When cubic Co<sub>4</sub>CuIn (No. 216) (spins parallel) is calculated with r2SCAN, the computed band gap is 0.00 eV. When monoclinic Na<sub>3</sub>Mg<sub>2</sub>IrO<sub>6</sub> (No. 12) is calculated with HSE06, the computed band gap is 1.57 eV. When triclinic C<sub>4</sub>H<sub>10</sub>Br<sub>2</sub>CuN<sub>10</sub> (No. 2) (at 2 GPa) is calculated with HSE06+D3(BJ), the computed band gap is 3.03 eV. We ran HSE06 on orthorhombic MgHg<sub>2</sub>O<sub>3</sub> (No. 36) and found that its computed band gap is 0.86 eV. When orthorhombic Ag<sub>2</sub>SnTe<sub>2</sub>S (No. 36) is calculated with r2SCAN, the computed band gap is 0.15 eV. When orthorhombic Bi<sub>2</sub>OS<sub>2</sub> (No. 72) is calculated with HSE06, the computed band gap is 1.92 eV. When Bi2OS2 (P4/nmm) is measured, the optical gap is 0.99 eV (from a Tauc plot that assumes a direct transition, at an unstated temperature, by diffuse reflectance, on a powder). We ran HSE06 on orthorhombic SrGe<sub>2</sub>B<sub>2</sub>O<sub>8</sub> (No. 62) and found that its computed band gap is 5.94 eV. We ran HISS on tetragonal SnPb<sub>5</sub>Si<sub>2</sub> (No. 82) and found that its computed band gap is 0.00 eV.